{"compound": "La3Zn3SbSi2O14", "space_group": "P321", "method": "r2SCAN", "electrons per atom (filled shells, La 5d)": 1.1, "band centre from the valence band top (filled shells, La 5d) [eV]": -2.78, "electrons per atom (filled shells, La 4f)": 0.2, "band centre from the valence band top (filled shells, La 4f) [eV]": -1.90, "electrons per atom (filled shells, Zn 3d)": 9.9, "band centre from the valence band top (filled shells, Zn 3d) [eV]": -3.82}
{"compound": "Mg3Y3Ir2Au", "system": "thin film exposing the (10-10) face, roughly 13 angstroms thick, using the ordered phase's crystallographic axes", "method": "HSE06", "calculated band gap [eV]": 0.00}
{"compound": "M'-YTaO4", "space_group": "P2/c", "system": "-1.5% biaxial strain in the (010) plane", "expt.": "YTaO4 (P2/c): optical gap = 5.1 eV (at an unstated temperature, from absorption and luminescence, on a powder)", "method": "HSE06", "calculated band gap [eV]": 5.71}
{"compound": "Mg2TiSnO6", "space_group": "R3", "system": "free carriers (electrons)", "method": "r2SCAN with spin–orbit coupling", "Seebeck coefficient at 600 K (doping 1e+18 per cm³) [μV/K]": -755, "Seebeck coefficient at 600 K (doping 1e+19 per cm³) [μV/K]": -557, "Seebeck coefficient at 600 K (doping 1e+20 per cm³) [μV/K]": -360, "Seebeck coefficient at 600 K (doping 1e+21 per cm³) [μV/K]": -170}
{"compound": "Co3Fe4(PO4)6", "space_group": "P-1", "method": "r2SCAN+U", "shear modulus [GPa]": 59.5, "Young's modulus [GPa]": 154, "Poisson ratio": 0.29, "density [g/cm³]": 3.93, "hydrostatic bulk modulus [GPa]": 121, "universal anisotropy index": 0.27}
{"compound": "AgGa4Al3", "space_group": "C2/m", "method": "r2SCAN", "energy of formation [eV/atom]": 0.10}
{"compound": "Hf2CoIr", "space_group": "Fm-3m", "method": "r2SCAN", "states at Fermi level with spin-orbit coupling [per eV per atom]": 0.26, "cohesive energy with spin-orbit coupling [eV/atom]": 6.52}
{"compound": "ordered Mg0.5Zn0.5S", "space_group": "P3m1", "method": "r2SCAN", "highest phonon frequency [cm-1]": 416, "highest longitudinal phonon frequency at gamma [cm-1]": 416, "mean phonon frequency [cm-1]": 230, "Debye temperature of the mean phonon frequency [K]": 442, "widest phonon gap [cm-1]": 6, "zero point energy [meV/atom]": 42.8}